| composition | cell volume V [Å³], measured |
|---|---|
| K4MnCl6 (chlormanganokalite, R-3c, hexagonal axes, 66 atoms per cell) | 1825 |
| GdSn2 (Cmcm, Z = 4, polycrystal, powder X-ray diffraction) | 314.4 |
| Li4NpO5 (I4/m, 20 atoms per cell, 298 K, powder X-ray diffraction) | 198.1 |
| CeAl10Ru2 (Cmcm, 52 atoms per cell, 293 K, diffraction) | 862.5 |
| MoS2 (3R, R3m, hexagonal axes, Z = 3, natural 2H+3R mixed-polytype sample, X-ray diffraction) | 159.2 |
| LiTaO3 (R3c, hexagonal axes, Z = 6, 298 K, melt Ta/Li ratio 1.000) | 317.1 |
| UGe3 (AuCu3 type, Pm-3m, 4 atoms per cell, given as U-U distance) | 74.09 |
| SnH22Cl6O10 (P21/c, Z = 2, diffraction) | 905.9 |
| C12H24Cl2N6S3Zn (R3, hexagonal axes, 144 atoms per cell, 293 K, diffraction) | 1696 |
| As2O3 (arsenolite, Fd-3m, Z = 16) | 1360 |
| CaF2 (Fm-3m, Z = 4) | 161.9 |
| Bi2MoO6 (Pca21, 36 atoms per cell, 298 K, powder XRD) | 490.5 |
| C18H12N6NiS4 (P-1, Z = 1, 15 K, diffraction) | 507.9 |
| TiH2 (fcc, Fm-3m, 12 atoms per cell, X-ray diffraction) | 88.6 |
| YGe2Ru2 (I4/mmm, Z = 2, diffraction) | 175.6 |
| C (R-3m, hexagonal axes, 6 atoms per cell, diffraction) | 52.46 |
| Be3N2 (Ia-3, 80 atoms per cell, diffraction) | 540.4 |
| Ba2In5As5 (Pnma, 48 atoms per cell, 293 K, diffraction) | 1346 |
| LaCu4 (I-4m2, Z = 18, diffraction) | 1523 |
| NiSi2 (fluorite, Fm-3m, Z = 4) | 157 |
| Ge (fcc lattice, Fd-3m, 8 atoms per cell) | 181.1 |
| CaMn4Si5O15 (P-1, 50 atoms per cell, diffraction) | 583.8 |
| CdAl2S4 (spinel, Fd-3m, Z = 8, phase made at high pressure) | 1074 |
| PbTaSe2 (alpha phase, hexagonal, P-6m2, 4 atoms per cell, X-ray diffraction) | 96.38 |
| CaV2O4 (orthorhombic CaFe2O4 type, Pnma, Z = 4, 300 K, Pnam setting, powder XRD) | 295.7 |
| NaI (Fm-3m, Z = 4) | 270.8 |
| EuAuSb (P63/mmc, 6 atoms per cell) | 160.2 |
| KNO3 (R3m, hexagonal axes, 15 atoms per cell, 298 K, diffraction) | 233 |
| C9H4Cl6O4 (P21, 46 atoms per cell, 173 K, diffraction) | 691 |
| NpIr2 (Fd-3m, 24 atoms per cell, diffraction) | 423.4 |
| CuBi2O4 (tetragonal kusachiite, P4/ncc, 28 atoms per cell) | 419.2 |
| C4H10N2S (P21/c, Z = 4, 100 K, diffraction) | 626.4 |